Simulation summary

Within DFT-LDA, L10 NiFe in P4/mmm (under +4.5% shear between [001] and [110]) is found to have a net spin moment of 1.51 μB per atom. In the lab, unstrained NiFe (alloy, Fm-3m) shows a saturation moment per atom of 1.64 μB (magnetic induction).
C8H6N6O5 in P-1 was studied in r2SCAN+rVV10, where its E above hull equals 567 meV per atom, its atomisation energy per atom equals 4.78 eV atom⁻¹ and its ρ equals 1.77 g/cc.
Within r2SCAN meta-GGA, La2ScRh4Sb3 in P-4m2 is found to have a mean Bader effective charge QB of La of 1.55 e, a mean Bader effective charge QB of Sc of 1.47 e, a mean Bader effective charge QB of Rh of -1.00 e and a mean Bader effective charge QB of Sb of -0.18 e.
Within PBEsol+DMFT, a (110)-oriented Pd2NiTe4 surface in C2/m (d_slab = 7.6 Å) is found to have a maximum dynamically screened moment of a d shell in the paramagnetic state of 0.060 Bohr magnetons, a maximum short-time (τ = 0) d-shell moment of 0.987 Bohr magnetons and a quasiparticle mass renormalisation of 1.101.
Within r2SCAN meta-GGA, Ca3Mn2N4 in C2/m is found to have a NN Mn–N separation of 1.89 Å and a NN Ca–N separation of 2.39 Å.
BaAu2O2 in I41/amd was studied in r2SCAN meta-GGA, where its E above hull equals 77 meV per atom, its atomisation energy per atom equals 4.18 eV atom⁻¹, its ρ equals 9.77 g/cc and its DFT+SOC formation energy equals -1.263 eV atom⁻¹.
The (20-1) surface of La2AgP2O in C2/m (ending in La over P, from the bulk band edges) was studied in r2SCAN meta-GGA, where its surface electron affinity (EA) equals 3.61 eV.
Within r2SCAN meta-GGA, Ca2Pd6As in C2/m is found to have a mean Bader effective charge QB of Ca of 1.40 e, a mean Bader effective charge QB of Pd of -0.46 e and a mean Bader effective charge QB of As of -0.03 e.
Within HSE06 hybrid DFT, Si2H6S in Pbcn is found to have a calculated Eg of 5.61 eV.
Within r2SCAN meta-GGA, CaLa in Pmmn is found to have a modulus of the lanthanum nuclear quadrupole coupling e²Qq/h of 42.6 MHz and a La NQR frequency ν_NQR (highest line) of 9.11 MHz.
Within DFT (PBEsol), Zn3CdS4 in P63mc is found to have a highest zone-center phonon frequency of the computed cell of 331.2 cm^-1 and a formation energy referenced to the P63mc phases of CdS and ZnS of 9.485 meV per atom.
Pd8ZnAl2 in C2/m was studied in r2SCAN meta-GGA, where its formation energy from the elements equals -0.58 eV atom⁻¹.